DFT results

1. In₃Au₂RhMg₃ (P-62m, No. 189): r²SCAN highest phonon energy 29 meV
2. huntite-type LaFe₃B₄O₁₂: r2SCAN+U and HSE06 largest longitudinal e 1.15 C/m², largest longitudinal d 13.6 pC/N, largest shear d 31.0 pC/N, size of hydrostatic d 0.0 pC/N, largest longitudinal g 81.9 mV m/N, largest thickness coupling k2 3.2 %
3. SiSn (P-3m1), -2% uniaxial strain along [11-20]: GFN1-xTB (tight binding) volume 27.2 Å³/atom
4. C₃H₉ClN₂O₂ (P2₁, No. 4): r2SCAN+rVV10 shear modulus 6.2 GPa, Young's modulus 16.8 GPa, Poisson ratio 0.36, density 1.52 g/cm³, hydrostatic bulk modulus 18.2 GPa, universal anisotropy index 1.8
5. KMn₂O₉HP₂ (P2₁/m, No. 11): r2SCAN+U effective density of valence states at 300 K 1.5e+20 per cm³, distance to the next valence band of its spin 0.00 eV, distance to the valence top of the other spin 1.07 eV
6. AgCsO₂ (Cmcm, No. 63): r²SCAN calculated least direct gap 1.74 eV
7. ordered In₀.₂Al₀.₈Sb (Imm2, No. 44), Sn substitutional on In (SnIn): HSE06 transition level above valence band (+1/0) 1.26 eV, transition level below conduction band (+1/0) 0.34 eV, transition level above valence band (0/-1) 1.50 eV, transition level below conduction band (0/-1) 0.10 eV
8. ZnPd₃Ca₃ (Cmcm, No. 63): r²SCAN mean Bader basin volume (Ca) 14.8 Å³, mean Bader basin volume (Pd) 29.8 Å³, mean Bader basin volume (Zn) 20.2 Å³
9. orthorhombic NbKO₃, p-type transport: r2SCAN+SOC highest power factor over relaxation time (300 K) 27 ×10¹⁰ W/(m K² s), highest power factor over relaxation time (600 K) 58 ×10¹⁰ W/(m K² s), highest power factor over relaxation time (900 K) 82 ×10¹⁰ W/(m K² s)
10. AlKF₄ (P4/mbm, No. 127): r2SCAN+rVV10 volume 12.7 Å³/atom; vs measured: volume 13.06 Å³/atom (diffraction)
11. Ca3Hf2ZrP6 (C2/m): r²SCAN states at the Fermi level 0.11 per eV per atom
12. Mn₃Tl₂Cl₈ (C2/m, No. 12): r2SCAN+U+rVV10 mean Bader charge (Tl) 0.77 e, mean Bader charge (Mn) 1.46 e, mean Bader charge (Cl) -0.74 e
13. NpRb₂Cl₄F₂ (C2/m, No. 12): r2SCAN+U net moment 0.33 μB/atom
14. Pm-3m Ba3SnO(110) on Pnnm InS(100): r2SCAN+rVV10 (remark: this method failed a lab check: work of separation) work of separation 1.14 J/m²
15. ordered Pd₅Al₀.₅Ga₀.₅As (I4/mmm, No. 139): SevenNet-l3i5 (machine-learned potential) lowest optical phonon at the zone centre (negative if imaginary) 30.59 cm⁻¹
16. ordered TaW₀.₅Mo₀.₅C₂ (Pmm2, No. 25): TM density of states within about 0.2 eV of the Fermi level 0.542 states/eV per atom
17. V₂BaF₈ (C2/m, No. 12): HSE06 calculated least direct gap 3.59 eV
18. Ag6AlSn (P4/mmm): r²SCAN states at Fermi level with spin-orbit coupling 0.29 per eV per atom
19. HfTiRh2 (P4/mmm): r²SCAN shear modulus 43.3 GPa, Young's modulus 121 GPa, Poisson ratio 0.40, density 11.2 g/cm³, hydrostatic bulk modulus 193 GPa, universal anisotropy index 0.21
20. MnFe2Pt2Ni5 (P4mm): PBEsol energy of formation -0.02 eV/atom
21. A15 GaV₃ (Pm-3n, No. 223): MACE-MPA-0 (machine-learned potential) lowest optical phonon at the zone centre (negative if imaginary) -69.07 cm⁻¹
22. Cu₆ScSi₂ (P4/mmm, No. 123): r²SCAN unscreened plasma energy of free electrons 5.75 eV, least unscreened plasma energy over polarisations 5.55 eV, lowest plasmon 16.54 eV, plasmonic quality −ε1/ε2 at 633 nm 0.67, sunlight absorbed by an opaque piece 34 %, daylight through a 10 nm film 39 %
23. Ga₂Bi₅O₁₂ (C2/m, No. 12): HSE06 calculated gap of one spin 1.93 eV
24. BaPb2Ti2O7 (R32): r²SCAN energy above hull 74 meV/atom, cohesive energy 5.69 eV/atom, density 5.48 g/cm³, formation energy with spin-orbit coupling -2.575 eV/atom